Calculated properties

| Compound | Symmetry | Case | Functional | Remark | Result | experiment |
|---|---|---|---|---|---|---|
| Sc3Mg4Pd4 | Immm, orthorhombic | - | DFT-r2SCAN | - | EFG Vzz (Mg) -1.25 ×10²¹ V/m²; electric field gradient asymmetry η at the magnesium nucleus 0.70; absolute value of eQV_zz/h at the magnesium nucleus 5.99 MHz; highest nuclear quadrupole resonance frequency of magnesium 1.67 MHz | - |
| LiEuLuSe3 | C2/m, monoclinic | - | DFT-r2SCAN | - | Eu 5d projected DOS at the Fermi level (states/eV per Eu atom) 0.009; Eu 4f projected DOS at the Fermi level (states/eV per Eu atom) 0.95; Lu 5d projected DOS at the Fermi level (states/eV per Lu atom) 0.008; Lu 4f projected DOS at the Fermi level (states/eV per Lu atom) 0.00; Se 4p projected DOS at the Fermi level (states/eV per Se atom) 0.005 | - |
| TiCrC | P-62m, hexagonal | - | r2SCAN+SOC | - | orbital moment per Ti atom (M ∥ c) -0.003 Bohr magnetons; orbital moment per Cr atom (M ∥ c) -0.005 Bohr magnetons; orbital moment of Ti for a-axis magnetisation -0.002 Bohr magnetons | - |
| Sr2AuZn4Al3 | P-4m2, tetragonal | - | DFT-r2SCAN | - | NN Zn–Al separation 2.58 Å; NN Au–Zn separation 2.62 Å; NN Sr–Zn separation 3.36 Å | - |
| BaSrTeSe | R3m | - | r2SCAN+rVV10 | - | average on-site harmonic force constant for barium 68 N/m; average on-site harmonic force constant for strontium 63 N/m; average on-site harmonic force constant for tellurium 68 N/m; average on-site harmonic force constant for selenium 59 N/m | - |
| Ru3OsTe4Se4 | C2/m | -0.75% uniaxial strain along [100] | DFT-PBEsol | - | E_strained − E_unstrained 0.499 meV per atom; uniaxial normal stress (compression negative) -0.990 GPa | - |
| CrSeI | Cmcm, orthorhombic | - | r2SCAN+rVV10 | - | closest atomic contact between neighboring layers 4.18 Å | - |
| KPbCr2F9 | Pnma, orthorhombic | - | r2SCAN+U | - | magnetic transition temperature (MFA) 57 K; paramagnetic Curie–Weiss temperature -56 K; bandwidth of spin-wave excitations 9.9 meV | - |
| ZnSc2S4 | Fd-3m, cubic | conduction electrons | r2SCAN+SOC | The undoped crystal's own electrons and holes change the coefficient by 10 μV/K or more up to 10¹⁸ per cm³ at 900 K, and the second set's often at heavier doping and lower temperature too. Those values hang on the gap, and on giving electrons and holes the same relaxation time. r2SCAN usually makes a gap too narrow. HSE06 gives these bands a gap of 1.53 eV | thermopower at 300 K for a doping level of 1e+18 cm⁻³ -344 μV K⁻¹; thermopower at 300 K for a doping level of 1e+19 cm⁻³ -162 μV K⁻¹; thermopower at 300 K for a doping level of 1e+20 cm⁻³ -48 μV K⁻¹ | - |
| Ta2WMo2Si3 | Ibam, orthorhombic | - | DFT-r2SCAN | - | calculated VBM–CBM gap 0.0 eV | - |
| ZnSe | - | Mn migration by the interstitial mechanism, zinc-blende, charge +2, unpaired electrons: 5 | DFT-r2SCAN | this method missed its lab check | migration energy for three-dimensional diffusion 0.69 eV | - |
| Tl2ZrBr6 | R-3, rhombohedral | - | HSE06+BSE | - | binding energy of the first direct exciton 0.857 eV; lowest dipole-allowed exciton energy 2.979 eV; RI at 589 nm (incl. excitons) 2.448 | - |
| Ag10Si4O13 | P-1, triclinic | - | DFT-r2SCAN | - | mean atomic volume 14 Å³ per atom | volume = 13.58 Å³/atom (diffraction) |
| Pt10PbGe | P-1, triclinic | - | DFT-r2SCAN | - | lowest Γ-point phonon frequency excluding acoustic modes (imaginary reported as negative) 39.71 1/cm | - |
| AlWO4 | Cmmm, orthorhombic | - | r2SCAN+U | - | b-axis electron effective mass 3.4 m_e; conduction-band effective mass along a 5.2 m_e; electron m* (∥ c) 6.8 m_e | - |
| LuNiIn2 | Cmcm | - | r2SCAN+rVV10 | - | mean atomic volume 20 Å³ per atom | - |
| PtCu2Au | P4/mmm | - | DFT-r2SCAN | - | 450 nm reflectance 57 %; 550 nm reflectance 62 %; 633 nm reflectance 63 %; 650 nm reflectance 64 % | - |
| NaTa2Si4N8 | Pnnm | - | DFT-r2SCAN | - | K0 139 GPa | - |
| Au3PSe4 | P-3m1, trigonal | - | DD-r2SCANH with spin-orbit coupling | - | DD-r2SCANH minimum direct gap minus fundamental gap 0.16 eV | - |
| C12H12Cu2N2O10 | P-1, triclinic | - | DFT-HSE06 | - | maximum absolute local magnetic moment on Cu (atomic-sphere integration) 0.74 Bohr magnetons | - |
| MnInF3 | Ama2, orthorhombic | - | r2SCAN+U | elastically unstable | elastic stiffness constant C11 59.9 GPa; elastic stiffness constant C12 12.6 GPa; elastic stiffness constant C13 14.2 GPa; elastic stiffness constant C22 18.9 GPa; elastic stiffness constant C23 6.7 GPa; elastic stiffness constant C33 17.4 GPa | - |
| Mg14AlSn(10-11) | P-6m2, hexagonal | - | DFT-r2SCAN | - | surface formation energy 0.7 J m-2 | - |
| Na3PbF6 | R3, rhombohedral | - | DFT-r2SCAN | - | size of the spin moment per lead atom with spin-orbit interaction included 0.17 Bohr magnetons | - |
| SnN3Cl | P21/m | - | DFT-r2SCAN | - | lowest Γ-point phonon frequency excluding acoustic modes (imaginary reported as negative) -35.71 1/cm; average ε∞ 4.852; isotropically averaged refractive index n(λ → ∞) 2.203 | - |
| YCoGe2 | Cmcm, orthorhombic | - | DFT-r2SCAN | without LO-TO splitting | highest optical phonon frequency at Γ 322 1/cm | - |
| Bi24V2O41 | P222, orthorhombic | - | r2SCAN shifted to the HSE06 gap | - | lowest photon energy with direct absorption coefficient α_dir ≥ 1 μm⁻¹ 3.31 eV; calculated E_onset − Eg 0.51 eV; lowest photon energy with direct absorption coefficient α_dir ≥ 10 μm⁻¹ 4.07 eV; direct absorption coefficient at 589 nm 0.00 per μm; η_max of an ideal 0.5 μm thick solar cell (direct transitions only) 2.4 % | - |
| V2MoRe | Fm-3m, cubic | - | DFT-r2SCAN | - | mean atomic volume 14 Å³ per atom | - |
| Ta4Au2CN | P-3m1, trigonal | - | DFT-r2SCAN | - | mean Ta Bader volume 13.0 Å³; mean Au Bader volume 22.1 Å³; mean C Bader volume 11.2 Å³; mean N Bader volume 9.9 Å³ | - |
| (HCl)2(SeCl4) | C2/c, monoclinic | - | r2SCAN+rVV10 | - | ΔHf -0.5 eV atom⁻¹ | - |
| LaCe3O4Br4 | Amm2 | - | DFT-HSE06 | - | calculated VBM–CBM gap 3.3 eV | - |
| Sc2ZrPd4Si4 | Immm | - | DFT-r2SCAN | - | ρλ along the worst axis 25.0 ×10⁻¹⁶ Ω m² | - |
| NaOsCl6 | R-3, rhombohedral | - | r2SCAN+rVV10 | - | ΔHf -1.0 eV atom⁻¹ | - |